SiCl$_4$ (space group I$\bar{4}$3m)
functional: HSE06+D3
calculated smallest direct gap: 7.675 eV

ordered Sn$_{0.75}$Ge$_{0.25}$O$_2$ (space group Immm), -2.4% (001) biaxial strain
functional: DFT-PBEsol
calculated smallest direct gap: 1.401 eV

ordered CsNaCdTe$_{1.5}$Se$_{0.5}$ (space group C2)
functional: DD-RSH-CAM
calculated smallest direct gap: 2.580 eV

LiAg$_3$HfSe$_4$ (space group P$\bar{4}$3m)
functional: DD-r2SCANH
calculated smallest direct gap: 3.064 eV

LiAgGa2Te4 (space group I-4), +3.6% uniaxial strain along [110]
functional: PBEsol+D3(BJ)
calculated smallest direct gap: 0.952 eV

TlSe-type KInS2 (space group I4/mcm)
functional: hybrid DFT (HSE06)
calculated smallest direct gap: 3.280 eV
hole mass (harmonic mean over directions): 1.003 m_e

ordered Mg$_{0.5}$Zn$_{0.375}$Cd$_{0.125}$Se (space group C2)
functional: hybrid DFT (HSE06)
calculated smallest direct gap: 2.846 eV
hole mass (harmonic mean over directions): 0.418 m_e

CuAl$_3$P$_2$Se$_2$ (space group P$\bar{4}$m2), +2% (001) biaxial strain, out-of-plane dimension fixed
functional: M06-SX
calculated smallest direct gap: 2.155 eV

Pb2CdSeTe2 (space group P3m1), (11-20) surface, 10.9 Å film
functional: BLYP
calculated smallest direct gap: 1.125 eV

TlNbOBr$_4$ (space group C2)
functional: DFT (r2SCAN)
calculated smallest direct gap: 1.586 eV

Ca2Hf3O8 (space group C2/m), +0.75% shear strain between [100] and [010]
functional: r2SCAN+D3(BJ)
calculated smallest direct gap: 4.885 eV

Ta$_2$O$_5$ (space group Cmmm), at 4.5 GPa
functional: vdW-DF2
calculated smallest direct gap: 2.755 eV
measured: Ta2O5 (Amm2) at ambient pressure: band gap = 4.0 eV (powder, diffuse reflectance)

(100) BaCuSeF surface (space group P4/nmm), 8.3 Å thick film
functional: HISS+SOC
calculated smallest direct gap: 2.902 eV
measured: BaCuSeF (P4/nmm): band gap = 3.0 eV (298 K, bulk, undoped)

SrPbSSe (space group R3m), in the unit cell of SrCaSSe
functional: hybrid DFT (HSE06)
calculated smallest direct gap: 2.248 eV

BaAl$_2$SnO$_6$ (space group R$\bar{3}$)
functional: HLE16
calculated smallest direct gap: 5.124 eV

RbLi2YCl6 (space group R-3)
functional: hybrid DFT (HSE06)
calculated smallest direct gap: 6.856 eV

MgZnCd5Te7 (space group Cm), at 3 GPa
functional: hybrid DFT (HSE06)
calculated smallest direct gap: 2.003 eV

Fr$_3$CsBr$_4$I$_4$ (space group Amm2)
functional: hybrid DFT (HSE06)
calculated smallest direct gap: 2.529 eV